- SrFe₃O(PO₄)₃ in P2₁/m, at a temperature of 600 K: r²SCAN+U lattice thermal conductivity (a) 1.2 W/(m K), lattice thermal conductivity (b) 2.2 W/(m K), lattice thermal conductivity (c) 1.1 W/(m K)
- CsPu₂Br₅ (cesium plutonium bromide) in Immm: r²SCAN+rVV10 site moments (Pu) 5.49 μB
- SrRh₆As₄ (strontium rhodium arsenide) in P-6m2: DFT-r2SCAN shear modulus 66.1 GPa, Young's modulus 177 GPa, Poisson ratio 0.34, density 9.58 g/cm³, hydrostatic bulk modulus 179 GPa, universal anisotropy index 0.14
- La₄Au₃O₄Cl in Amm2: DFT-r2SCAN mean electron effective mass 0.89 m_e
- Ta-Ru compound Ta₅Ru in C2/m, (001) in-plane biaxial strain of -1%: DFT-PBEsol density of states within about 0.2 eV of the Fermi level 0.685 states/eV per atom, energy relative to the unstrained cell 3.941 meV/atom, mean in-plane stress, positive in tension -3.703 GPa
- amorphous Ga0.8Al0.2O1.5 on monolayer MoTe2: dielectric-dependent PBE0 (remark: a learned potential made the glass; this method failed its lab check) calculated insulator gap 5.012 eV
- Bi₂OS₂ in Ibam: DFT-r2SCAN lattice constant a 6.871 Å, lattice constant b 11.29 Å, lattice constant c 5.733 Å, density 7.438 g/cm³, mean distance to the nearest neighbour 2.459 Å, shortest distance from Bi to its first shell of neighbours 2.343 Å
- YAgZrS4 in Imma: DFT-r2SCAN volume 24 Å³/atom
- SrCoIrB₂ (strontium cobalt iridium boride) in I-4m2: DFT-r2SCAN states at Fermi level with spin-orbit coupling 0.17 per eV per atom
- CuMg₂Se₃ (copper magnesium selenide) in P6₃/mcm: DFT-r2SCAN nearest neighbours (Cu–Se) 2.30 Å, nearest neighbours (Mg–Se) 2.73 Å
- film of hexagonal Ti₃Se₄(10-10) on cubic RuAl(110), coincidence cell 2: r²SCAN+rVV10 shortest distance across 2.33 Å
- Cs₂GdYS₄ (cesium gadolinium yttrium sulfide) in P-3m1: r²SCAN+rVV10 mean electron effective mass 0.56 m_e
- Cs2CdNp3S8 in Cm: r²SCAN+rVV10 shifted to the HSE06 gap refractive index at 589 nm (perpendicular to the ab plane) 2.09, refractive index at 589 nm (along a) 2.44, refractive index at 589 nm (along b) 2.45
- B₀.₉₆₇Ga₀.₀₃₃P in P6₃mc, random alloy: DFT-r2SCAN mean nearest neighbour distances (B–P) 1.97 Å, mean nearest neighbour distances (Ga–P) 2.21 Å
- Sr2PaP3 in C2/m: r²SCAN+rVV10 energy above hull 0.0 meV/atom, cohesive energy 5.01 eV/atom, density 5.19 g/cm³, formation energy with spin-orbit coupling -1.457 eV/atom
- Ti₂Zr₂N (titanium zirconium nitride) in P4/mmm: DFT-HSE06 volume 16 Å³/atom
- Sc-Ni-Cu compound Sc₄NiCu₃ in P4/mmm: DFT-r2SCAN elastic constant (C11) 153 GPa, elastic constant (C12) 72.9 GPa, elastic constant (C13) 77.2 GPa, elastic constant (C33) 146 GPa, elastic constant (C44) 48.2 GPa, elastic constant (C66) 47.8 GPa
- Cr-Fe-Al compound Cr₃FeAl₂ in P4mm: DFT-r2SCAN volume 13 Å³/atom
- Sc-Nb-Al compound ScNb₂Al in P4/mmm: BEEF-vdW lowest optical phonon at the zone centre (negative if imaginary) 154.1 cm⁻¹
- Sb₄Te₃ in R-3m, +2.4% uniaxial strain parallel to [0001]: r²SCAN+D3(BJ) lattice constant a 4.279 Å, lattice constant c 86.09 Å, density 6.349 g/cm³, mean distance to the nearest neighbour 2.998 Å, shortest distance from Sb to its first shell of neighbours 2.910 Å, longest distance from Sb to its first shell of neighbours 3.173 Å; vs expt.: unstrained Sb4Te3 (R-3m): a = 4.275, c = 83.564 Å (293 K, diffraction)
- Mg2Pt3O8 in C2/m, at 300 K: DFT-r2SCAN frequency below which heat is carried (50%) 63 cm-1, frequency below which heat is carried (90%) 159 cm-1
- BaAgAuGeSe₄ in C2, at a temperature of 300 K: r²SCAN+rVV10 frequency below which heat is carried in 100 nm grains (50%) 29 cm-1, frequency below which heat is carried in 100 nm grains (90%) 80 cm-1
- usovite (Ba₂CaMgAl₂F₁₄), at a temperature of 300 K: DFT-r2SCAN cubic forces at classical thermal displacements percent of harmonic 17, four phonon percent of heat carrying phonons scattering 9, tunnelling percent of conductivity 30
- IrSiS in P2₁/c, Cl dopant on a S site, at the defect's most favorable μ limit: r²SCAN with HSE06 band edges (remark: further charges may be stable) formation energy with Fermi level at valence band top (charge +1) 0.92 eV, formation energy with Fermi level at valence band top (charge 0) 2.69 eV